Computed values

[PBEsol] ordered Ba0.75Sr0.25CoO3 [Pm], spins ferromagnetic: magnetic moment per atom = 0.20 μ_B/atom
[r2SCAN] Pb2VO2(SeO3)2Cl [P21]: d_h = 15.1 pC/N, minimum principal converse piezoelectric coefficient d with the field along the polar axis = -12.6 pC/N, largest shear piezoelectric strain constant = 24.2 pC/N, highest piezoelectric coupling k² for thickness-shear vibration = 3.2 %
[r2SCAN] Sc-Zr-Pt-In compound ScZrPt2In [P42/mnm]: cell volume per atom = 19.2 Å^3/atom
[r2SCAN] Cs2LiAuF6 (cesium lithium gold fluoride) [P4/mmm]: calculated lowest direct bandgap = 0.47 eV
[r2SCAN] ordered Na0.5Li1.5SO4 [P-3]: cell volume per atom = 10.5 Å^3/atom
[r2SCAN+rVV10] CBr3F [Pnma]: lattice energy = 55.1 kJ mol⁻¹
[r2SCAN] Ti-Nb-Al compound TiNbAl2 [I-4m2]: DOS within ~0.2 eV of E_F = 0.632 states/eV per atom, average Fermi velocity = 3.550 10⁵ m/s, direction-averaged Drude plasma frequency = 3.939 eV, in-plane Drude plasma frequency = 3.609 eV, Drude plasma energy ħω_p along the c axis = 4.528 eV, mean ρ_0 × λ over crystal directions = 13.37 10⁻¹⁶ Ω m²
[r2SCAN+rVV10] RbHgAuSe2 (rubidium mercury gold selenide) [Pccm]: magnetic moment per atom = 0.00 μ_B/atom
[r2SCAN+rVV10] InSbSe [P-3m1]: cell volume per atom = 30.9 Å^3/atom
[rev-vdW-DF2] MoAsTe2 [P-3m1]: formation energy = -0.18 eV per atom
[r2SCAN+U] Cs4Mn3Br12 [Cmmm]: D_calc = 4.33 g/cm^3, E_compound − E_competing phases = 35 meV atom⁻¹
[rev-vdW-DF2] SrCP2 [R-3m]: wavenumber of the lowest-lying optical phonon at the Brillouin zone centre (negative if imaginary) = 114.7 1/cm
[r2SCAN] TiMoS4 (titanium molybdenum sulfide) [P-6m2], substitutional Cl on the S site (Cl_S) (next to 3 Mo), 1 in 16: DOS within ~0.4 eV of E_F = 0.230 states/eV per atom
[HSE06] Mg2TaN3 (magnesium tantalum nitride) [Cmc21]: cell volume per atom = 13.2 Å^3/atom
[PBE] Ta-Ni-Sn compound TaNiSn [F-43m]: magnetic moment per atom = 0.00 μ_B/atom
[r2SCAN] AlB2-type TaB2, -2% biaxial strain in the (11-20) plane: cell volume per atom = 8.9 Å^3/atom; vs expt.: unstrained TaB2 (P6/mmm): volume 8.90 Å³/atom (diffraction)